Computed values

| Crystal | Space group | Functional | Remark | Result |
|---|---|---|---|---|
| Br6 Li1 Sb1 | C2/m, no. 12 | r2SCAN+rVV10 | - | E above hull 36 meV per atom; atomization energy per atom 2.39 eV/atom; D_calc 3.52 g/cm³; formation energy E_f calculated with spin–orbit coupling (SOC) -0.728 eV/atom |
| Y9Mg4Pt | P63/mmc | r2SCAN | - | E above hull 0.0 meV per atom; atomization energy per atom 3.83 eV/atom; D_calc 4.48 g/cm³; formation energy E_f calculated with spin–orbit coupling (SOC) -0.289 eV/atom |
| Ca1 Mn1 O6 Sr1 Ti1 | P4mm, no. 99 | r2SCAN+U | - | E above hull 42 meV per atom; D_calc 4.84 g/cm³ |
| Cs1 I4 In1 Rb2 | P2/m, no. 10 | r2SCAN+rVV10 | - | E above hull 43 meV per atom; atomization energy per atom 2.76 eV/atom; D_calc 3.94 g/cm³; formation energy E_f calculated with spin–orbit coupling (SOC) -1.378 eV/atom |
| Br8 Pt1 Sr2 | C2/m, no. 12 | r2SCAN+rVV10 | - | E above hull 71 meV per atom; atomization energy per atom 3.40 eV/atom; D_calc 4.53 g/cm³; formation energy E_f calculated with spin–orbit coupling (SOC) -1.407 eV/atom |
| Ag1 Ba1 F8 Pb2 | P-1, no. 2 | r2SCAN | - | E above hull 42 meV per atom; atomization energy per atom 4.10 eV/atom; D_calc 6.47 g/cm³; formation energy E_f calculated with spin–orbit coupling (SOC) -2.575 eV/atom |
| Cr2 O8 Pa1 Sb1 | I-4m2, no. 119 | r2SCAN+U | - | E above hull 324 meV per atom; D_calc 6.06 g/cm³; formation energy E_f calculated with spin–orbit coupling (SOC) -2.330 eV/atom |
| C14H12CdN8S2 | C2/c | r2SCAN+rVV10 | - | E above hull 236 meV per atom; atomization energy per atom 4.90 eV/atom; D_calc 1.89 g/cm³ |
| Ce1 Rb1 Se4 Ti1 | P21/m, no. 11 | r2SCAN+rVV10 | - | E above hull 27 meV per atom; atomization energy per atom 4.67 eV/atom; D_calc 4.57 g/cm³ |
| Ba2YUO6 | I4/m | r2SCAN+U | One compound that might be among its lowest competing phases, Ba17U11O42 (from the Materials Project, space group P-1, with 70 atoms in its primitive cell), went uncalculated, so the energy above the hull may be too low | E above hull 0.0 meV per atom |
| Li2BaSnSe4 | I-42m | r2SCAN+rVV10 | - | E above hull 0.0 meV per atom; atomization energy per atom 3.83 eV/atom; D_calc 4.54 g/cm³; formation energy E_f calculated with spin–orbit coupling (SOC) -1.364 eV/atom |
| Cs2 Se3 U1 | Cmcm, no. 63 | r2SCAN+rVV10 | - | E above hull 40 meV per atom; atomization energy per atom 4.13 eV/atom; D_calc 5.08 g/cm³; formation energy E_f calculated with spin–orbit coupling (SOC) -1.522 eV/atom |